Zr5Al3P (space group P63/mcm)
functional: r2SCAN
bulk modulus: 108 GPa

BaCuCoF6 (space group C2)
functional: PET-OMat-S (machine-learned potential)
bulk modulus: 53 GPa

La4Ir6O19 (space group I23)
functional: r2SCAN
bulk modulus: 137 GPa

MnPtCoAl (space group F-43m)
functional: r2SCAN
bulk modulus: 186 GPa

YAsO3 (space group P21/c)
functional: r2SCAN
bulk modulus: 110 GPa

Hf3Co2Ga4 (space group P-6)
functional: r2SCAN
bulk modulus: 149 GPa

ZrCr2Al4 (space group I4/mmm)
functional: r2SCAN
bulk modulus: 106 GPa

La3MgPt2AuIn2 (space group Amm2)
functional: r2SCAN
bulk modulus: 82 GPa

V2Al5C5 (space group P63/mmc)
functional: r2SCAN
bulk modulus: 177 GPa

NaAcPH (space group P4/nmm)
functional: PBEsol
bulk modulus: 53 GPa

TaNb14Ru (space group P4/mmm)
functional: r2SCAN
bulk modulus: 185 GPa

Y4FeGa (space group P-1)
functional: r2SCAN
bulk modulus: 48 GPa

cubic dicalcium germanide
functional: r2SCAN
bulk modulus: 38 GPa

Ti6CoCu5 (space group C2/m)
functional: EAM (force field)
bulk modulus: 117 GPa

Ba3AlBi3 (space group Cmce)
functional: r2SCAN+rVV10
bulk modulus: 31 GPa

Ag2CdSiS4 (space group I-4)
functional: r2SCAN
bulk modulus: 62 GPa

BaMg3Ga (space group P21/m)
functional: r2SCAN
bulk modulus: 28 GPa

TaTe2 (tantalum ditelluride) (space group P63/mmc)
functional: LDA
bulk modulus: 43 GPa

Pt2SnO6 (space group C2/m)
functional: r2SCAN+rVV10
bulk modulus: 94 GPa

HfZr2Ir (space group I-42m)
functional: r2SCAN
bulk modulus: 131 GPa

Y6NiAs2 (space group P-62m)
functional: r2SCAN
bulk modulus: 68 GPa

Pb5Se5O (space group C2/m)
functional: MACE-MPA-0 (machine-learned potential)
bulk modulus: 28 GPa

Ti(PO4)F (space group C2/c)
functional: r2SCAN
bulk modulus: 73 GPa

AgPd4Se8 (space group F-43m)
functional: r2SCAN
bulk modulus: 56 GPa

Hf2TaC2 (space group C2/c)
functional: PBEsol
bulk modulus: 206 GPa

AlAs (aluminum arsenide) (space group Pa-3)
functional: PBEsol
bulk modulus: 72 GPa
experiment: AlAs (zincblende, F-43m): bulk modulus = 77 GPa

V5Cr (space group Cmmm)
functional: r2SCAN
bulk modulus: 165 GPa

Zn3Hg3Se5Te (space group P3m1)
functional: PBEsol
bulk modulus: 54 GPa

δ-WN (space group P-6m2)
functional: PBEsol
bulk modulus: 407 GPa
experiment: bulk modulus = 383 GPa

RbAgCeF6 (space group P312)
functional: r2SCAN
bulk modulus: 20 GPa

Li3Cd2In3 (space group R3m)
functional: r2SCAN
bulk modulus: 41 GPa

Ba2La2Bi2P (space group I4/mmm)
functional: r2SCAN+rVV10
bulk modulus: 39 GPa